DFT results

r2SCAN predicts that LiBaCuAs2 (space group I-4m2) has a calculated electronic band gap of 0.00 eV.
LC-ωPBE predicts that Na2CdSiS4 (space group I-42m) has a calculated electronic band gap of 8.17 eV.
r2SCAN gives orthorhombic Ag3OF2 (space group No. 62) a calculated electronic band gap of 0.00 eV.
LDA predicts that orthorhombic BTe (space group No. 42) has a calculated electronic band gap of 1.13 eV.
PBEsol+DMFT gives orthorhombic BaNbO3 (space group No. 65) (keeping the SrNbO3 lattice) a calculated electronic band gap of 0.00 eV.
r2SCAN predicts that rhombohedral La4Ti3O12 (space group No. 148) has a calculated electronic band gap of 3.45 eV. In the lab, it shows a band gap of 3.95 eV (powder, diffuse reflectance onset).
HSEsol gives cubic barium aluminum tantalate (space group No. 225) a calculated electronic band gap of 5.22 eV.
LC-ωPBE predicts that rhombohedral LiOsF6 (space group No. 148) has a calculated electronic band gap of 9.50 eV.